First-principles data

Calculations on WTaO6 in #225 with HSE06 yield a largest absolute integrated magnetization in any O atomic sphere of 0.19 Bohr magnetons.

When WCoBa2O6 (Fm-3m) is measured, the ordered moment is 2 μB (for Co, at 2 K, by neutron diffraction, on a powder). With HSE06, we obtain for WCoBa2O6 in #225 a largest absolute integrated magnetization in any Co atomic sphere of 2.66 Bohr magnetons.